First-principles data

Calculations on orthorhombic Pt6Cu5Al in Cmmm with r²SCAN (remark: metallic, and in good metals electrons carry most of the heat) yield a bulk-to-shear modulus ratio of 3.07, a longitudinal sound velocity of 4.46 km/s, a sound velocity vT (shear mode) of 2.13 km/s, a mean acoustic wave velocity of 2.39 km/s, a TD of 299 K and a minimal lattice thermal conductivity (k_min) of 0.85 W/(m·K).

With MS1, we obtain for the (110) surface of Ti5S4 in I4/m (13.2 Å film) (remark: doubtful: it includes the strain energy of another functional's geometry) a surface energy of 0.63 J m⁻².

With r2SCAN+rVV10, we obtain for Li2TlInCl6 in R-3 an EFG tensor eigenvalue Vzz for Li of 0.006 ×10²¹ V/m², an EFG asymmetry (Li) of 0.00, an abs(CQ) for Li of 0.0059 MHz, a max. NQR freq. (Li) of 0.0029 MHz, an EFG tensor eigenvalue Vzz for Tl of -9.37 ×10²¹ V/m² and an EFG asymmetry (Tl) of 0.00.

With r²SCAN, we obtain for orthorhombic CaMg3In7 in Cmcm a ħω_p of 4.77 eV, a square root of the mean-square Fermi velocity of 7.70 ×10⁵ m/s, a bulk resistivity × electron mean free path of 18.3 ×10⁻¹⁶ Ω m², a ħω_p,min of 3.83 eV, an ωp,max of 5.86 eV and a resistivity × MFP along the best axis of 13.1 ×10⁻¹⁶ Ω m².

With r2SCAN+rVV10, we obtain for rhombohedral NaRuF6 in R-3 ((0001)-plane biaxial strain: +0.5%) a net spin moment of 0.38 Bohr magnetons per atom.

With r²SCAN, we obtain for the Mössbauer hyperfine parameters of 119Sn in hexagonal Y5AgSn3 in P6_3/mcm an isomeric shift of Sn referred to CaSnO3 or SnO2 of 1.78 mm/s.

With r²SCAN, we obtain for W_Nb (site 1 of 2) in orthorhombic Ti3Nb2VN6 in Pmm2 (substitution level 1/8) (remark: doubtful: two programs disagree under PBEsol) a largest on-site spin moment of 1.614 μB.

Calculations on a 2D form of monoclinic PtSSe in Cm (1L) with HSE06+D3 yield a cleavage energy Ecl of 0.34 J m⁻².

With GGA-PBEsol, we obtain for hexagonal Ba3B2Sn3O12 in P-62m a heat of formation of -2.35 eV per atom.

With r2SCAN+rVV10, we obtain for tetragonal K2TeI2Cl4 in I4/m an energy above the convex hull of 20 meV atom⁻¹, an E_coh per atom of 2.67 eV per atom, a crystallographic density Dx of 3.37 g/cm3 and a ΔHf (incl. SOC) of -1.277 eV per atom.

Calculations on tetragonal VMnAl2 in P4/mmm with OFR2 yield a density of electronic states g(E) within roughly 0.2 eV on either side of the Fermi level of 0.690 states/eV per atom, a spin polarization ratio near the Fermi energy of 6.52 % and a largest on-site spin moment of 2.423 μB.

With r²SCAN, we obtain for orthorhombic CaMgIn in Pnma a 3d-projected local density of states at the Fermi level per eV per calcium atom of 0.50, a 5s-projected local density of states at the Fermi level per eV per indium atom of 0.022 and a 5p-projected local density of states at the Fermi level per eV per indium atom of 1.04.

With r²SCAN, we obtain for tetragonal Rh2GaSi in P4/mmm a calculated energy band gap of 0.00 eV.

With r2SCAN+rVV10, we obtain for the (100) surface of HCl in Cmc21 a surface energy of 0.09 J m⁻².

With r2SCAN+rVV10, we obtain for monoclinic Na2MgZrTe4 in P2/m an electron effective mass m* of 0.41 m_e.

Calculations on orthorhombic VRhPt4 in Cmc2_1 with r²SCAN yield a ħω_p of 3.85 eV, a square root of the mean-square Fermi velocity of 3.25 ×10⁵ m/s, a bulk resistivity × electron mean free path of 12.0 ×10⁻¹⁶ Ω m², a ħω_p,min of 3.53 eV, an ωp,max of 4.15 eV and a resistivity × MFP along the best axis of 10.5 ×10⁻¹⁶ Ω m².

Calculations on Y3AuAl2 in P4/mmm with r²SCAN yield a 4d-projected local density of states at the Fermi level per eV per yttrium atom of 0.79, a 5d-projected local density of states at the Fermi level per eV per gold atom of 0.17 and a 3p-projected local density of states at the Fermi level per eV per aluminum atom of 0.34.

Calculations on tetragonal MgPt5Zn4 in P4/mmm with r²SCAN (remark: metallic, and in good metals electrons carry most of the heat) yield a bulk-to-shear modulus ratio of 2.55, a longitudinal sound velocity of 4.39 km/s, a sound velocity vT (shear mode) of 2.23 km/s, a mean acoustic wave velocity of 2.49 km/s, a TD of 305 K and a minimal lattice thermal conductivity (k_min) of 0.83 W/(m·K).

Calculations on orthorhombic MgCd2S3 in Cmc2_1 with a hybrid's calculation of manganese's light (HSE06 ΔSCF on r2SCAN+U's structure, scaled to measurement) yield a Mn²⁺ photoluminescence (PL) energy of 2.197 eV.

Calculations on BaY2S4 in Pnma (at 600 K) with r2SCAN+rVV10 yield a 3rd-order/2nd-order force ratio in percent for thermal displacements with classical statistics of 25, a four-phonon share of heat-carrying phonon scattering in per cent of 8 and a coherence contribution to lattice thermal conductivity in percent of 14.

With r2SCAN+rVV10, we obtain for amorphous IZO (In:Zn = 60:40) (remark: a learned potential made the glass) a constant-volume specific heat (harmonic approximation, 100 K) of 0.187 J/g·K, a constant-volume specific heat (harmonic approximation, 150 K) of 0.266 J/g·K, a constant-volume specific heat (harmonic approximation, 200 K) of 0.326 J/g·K, a constant-volume specific heat (harmonic approximation, 250 K) of 0.368 J/g·K, a constant-volume specific heat (harmonic approximation, 300 K) of 0.398 J/g·K and a constant-volume specific heat (harmonic approximation, 400 K) of 0.434 J/g·K.

Calculations on monoclinic BaYAlTiO6 in Pc with MS2 yield a net spin moment of 0.00 Bohr magnetons per atom.

Calculations on rhombohedral MgLa2VO6 in R-3 with HSE yield a largest on-site spin moment of 0.942 μB.

Calculations on tetragonal Pr2Ti2O5S2 in I4/mmm with r²SCAN yield an electron effective mass m* of 0.93 m_e.

Calculations on orthorhombic CuCdPu2O8 in Cmmm with r2SCAN+U yield a net spin moment of 0.00 Bohr magnetons per atom.

Calculations on Ca2PtGaO6 in R-3 with HSE yield a density of electronic states g(E) within roughly 0.4 eV on either side of the Fermi level of 0.321 states/eV per atom, a Voigt–Reuss–Hill shear modulus of 42.00 GPa, an E_VRH of 116.9 GPa, a highest Gamma-point phonon wavenumber of the calculated cell of 764.5 cm-1, a Poisson's ratio from the Hill-averaged bulk and shear moduli of 0.392 and a longitudinal wave velocity of the polycrystalline aggregate of 6.029 km/s.

Calculations on trigonal Rh2Ga2Ge in P-3m1 with AM05 yield a density of electronic states g(E) within roughly 0.2 eV on either side of the Fermi level of 0.514 states/eV per atom.

Calculations on Y3Cu7Zn2 in R-3m with r²SCAN yield an interband contribution to ε2 at 3 eV of 6.7 and an interband contribution to ε2 at 5 eV of 7.5.

With r²SCAN, we obtain for tetragonal Ti3NiZn2 in P4/mmm a mean imaginary dielectric constant ε₂ due to interband transitions at wavelengths of 800 to 2500 nm of 33.

Calculations on the 121Sb Mössbauer spectrum of Sc3CSb in Cmcm with r²SCAN yield a Sb Mössbauer shift δ (w.r.t. InSb) of 1.15 mm/s, a Sb Mössbauer quadrupole coupling constant e²qQ of -6.14 mm/s, an EFG tensor eigenvalue Vzz for Sb of 14.0 ×10²¹ V/m² and an EFG asymmetry (Sb) of 0.49.

Calculations on hexagonal lanthanum oxysulphide in P-3m1 ((0001)-plane biaxial strain: +4.5%) with DFT-LDA yield a strain energy of 43.20 meV atom⁻¹ and an average in-plane stress (tensile positive) of 7.435 GPa.

With GGA-PBEsol, we obtain for monoclinic La4AgAuPb4 in Cm a density of electronic states g(E) within roughly 0.2 eV on either side of the Fermi level of 0.781 states/eV per atom.